Calculated properties

Compound, Space group, Case, Functional, Remark, Result, experiment
Ti2WO6, P-31m, -, DFT-r2SCAN, -, magnetic moment 0.22 μ_B/atom, -
In2SnO5, Cmcm, Sn_In defect, r²SCAN with HSE06 band edges, -, E(+/0) - E_VBM 2.89 eV; E_CBM - E(+/0) 0.03 eV, -
FeCo5Ga2, I4/mmm, -, DFT-r2SCAN, -, μ0M 1.37 T; spin polarization at the Fermi level -17 %, -
La11CoNiSb10Te, P1, -, DFT-r2SCAN, -, volumetric mass density 6.34 g/cm³; cohesive energy Ec 4.74 eV atom⁻¹; total DOS at the Fermi energy 0.26 per eV per atom, -
2H-tungsten(IV) sulfide, -, Sn_S defect, r²SCAN+rVV10 with HSE06 band edges, -, number of unpaired spins in charge state +1 1; number of unpaired spins in charge state -1 1; number of unpaired spins in charge state -2 0.00, -
BaNiO2, Cmcm, -, r²SCAN+U, -, calculated band gap Eg 1.71 eV, -
NaLiY2S4, Imma, -, DFT-r2SCAN, -, convex hull distance ΔE_hull 10 meV per atom; cohesive energy Ec 4.96 eV atom⁻¹; volumetric mass density 3.22 g/cm³, -
magnesium metagermanate ilmenite, -, "ε_[0001] = -3%, uniaxial", rigid-ion Morse (force field), -, mean atomic volume 9.7 Å³ per atom, unstrained MgGeO3 (R-3): volume 9.67 Å³/atom (diffraction)
RhPSe, P21/c, -, DFT-r2SCAN, -, energy offset between the first and second valence bands 0.46 eV, -
lanthanum orthotellurate (La2TeO6), P212121, -, DFT-r2SCAN, -, shear modulus of elasticity 47.8 GPa; Young's modulus E 126 GPa; ν 0.32; volumetric mass density 6.11 g/cm³; bulk modulus of elasticity 115 GPa; A^U 0.14, -
Cu2MgO4, I41/a, -, DFT-r2SCAN, -, bulk modulus B0 145 GPa, -
Mn3Pd4Sn, I4/mmm, -, r²SCAN with spin–orbit coupling, -, m_orb(Pd) for M ∥ c 0.005 μB; orbital moment of Pd for a-axis magnetisation 0.005 μB, -
Ba2Ge, Fm-3m, -, DFT-r2SCAN, -, volumetric mass density 4.47 g/cm³; signed distance to the hull of all other phases (positive above) 37 meV per atom; cohesive energy Ec 3.25 eV atom⁻¹, -
Ag2CdZn3Ga2S8(001), P1, "outermost layer AgGaS2, subsurface S, from the bulk band edges", DFT-r2SCAN, -, surface IP 6.13 eV, -
PdInSn3, C2/m, -, DFT-r2SCAN, -, unscreened Drude plasma energy 4.15 eV; minimum Drude plasma frequency over polarization directions 3.52 eV; lowest bulk plasmon energy 12.77 eV; LSPR quality factor −ε′/ε″ (λ = 633 nm) 0.64; solar energy absorption of an opaque layer 26 %; visible transmittance T_vis at a film thickness of 10 nm 13 %, -
orthorhombic perovskite potassium cadmium trifluoride, -, mobile holes (h⁺), r²SCAN with spin–orbit coupling, -, absolute Seebeck coefficient S(T = 600 K) at doping level N = 1e+18 cm⁻³ 774 uV/K; absolute Seebeck coefficient S(T = 600 K) at doping level N = 1e+19 cm⁻³ 575 uV/K; absolute Seebeck coefficient S(T = 600 K) at doping level N = 1e+20 cm⁻³ 377 uV/K; absolute Seebeck coefficient S(T = 600 K) at doping level N = 1e+21 cm⁻³ 179 uV/K, -
Ga0.208In1.792O3, R-3c, random solid solution, DFT-HSE06, -, calculated E_gap with SO coupling 2.78 eV; calculated smallest direct gap 2.89 eV; calculated band gap bowing parameter 1.65 eV, -
AlSiTe3, P-31m, mobile holes (h⁺), HSE06 with spin–orbit coupling, -, maximum S²σ/τ at 300 K for abs(S) ≥ 100 μV/K 16 ×10¹⁰ W/(m K² s), -
Ca3N, P-3m1, -, DFT-PBEsol, -, magnetic moment 0.00 μ_B/atom, -
RbLiRe2O8, C2/m, -, DFT-r2SCAN, -, Rb-site Vzz 5.57 ×10²¹ V/m²; η of the EFG at Rb 0.58; unsigned quadrupole coupling constant (QCC) of Rb 18.0 MHz; highest zero-field quadrupole resonance frequency of the Rb nuclei 9.48 MHz; Li-site Vzz 0.27 ×10²¹ V/m²; η of the EFG at Li 0.24, -
TiFe2Cr, P4/mmm, -, DFT-PBEsol, -, magnetic moment 0.45 μ_B/atom, -
Bi4Se3S3, Pmc21, -, DFT-HSE06, -, ε∞ 13.0; RI 3.60; Δn 0.602; sub-bandgap reflectance 0.319; electronic polarizability 50.7 Å³ per formula unit, -
"In–Ga–Zn–O glass (29.2 at.% In, 6.6 at.% Ga, 5.3 at.% Zn and 58.9 at.% O)", -, -, r²SCAN+rVV10, a learned potential made the glass; this method failed its lab check; its conductivities tend to be low, thermal conductivity at 300 K from Allen-Feldman theory 0.815 W/mK; coefficient of thermal diffusivity at 300 K 0.317 mm²/s, -
Ag6NiF8, R-3, -, DFT-HSE06, -, ε∞ 3.28; RI 1.81; Δn 0.046; sub-bandgap reflectance 0.083; electronic polarizability 21.0 Å³ per formula unit, -
KAuPaTe4, P21/m, -, r²SCAN+rVV10, -, K-site Vzz 0.81 ×10²¹ V/m²; η of the EFG at K 0.35; unsigned quadrupole coupling constant (QCC) of K 1.18 MHz; highest zero-field quadrupole resonance frequency of the K nuclei 0.604 MHz, -
B4PAs2Sb, R3m, -, GFN1-xTB (tight binding), -, calculated band gap Eg 0.85 eV, -
aluminium nitride (AlN), -, V_Al-O_N complex, DFT-HSE06, shallow levels aren't counted, highest stable q 1 e; minimum stable charge -2 e, -
V2CrCo3Ga2, Pn-3m, -, r²SCAN with spin–orbit coupling, -, orbital moment of V for a-axis magnetisation 0.002 μB; orbital moment of Cr for a-axis magnetisation -0.005 μB; orbital moment of Co for a-axis magnetisation 0.019 μB, -
YAB (yttrium aluminium borate), R32, "Mg_Al defect, in the growth regime where the defect forms most readily", r²SCAN with HSE06 band edges, further charges may be stable, midgap formation energy -0.31 eV, -
Sc2HfAl, P4/mmm, -, DFT-r2SCAN, -, calculated band gap Eg 0.00 eV, -
La2Rh2Zn3, C2/m, -, DFT-r2SCAN, -, ⟨V_Bader⟩(La) 22.4 Å3; ⟨V_Bader⟩(Rh) 22.1 Å3; ⟨V_Bader⟩(Zn) 17.3 Å3, -
Ta3RuAl2C, Fd-3m, -, DFT-r2SCAN, -, occupation n_2p per C atom 3.3; EF-referenced center of mass of the occupied C 2p partial DOS -4.68 eV, -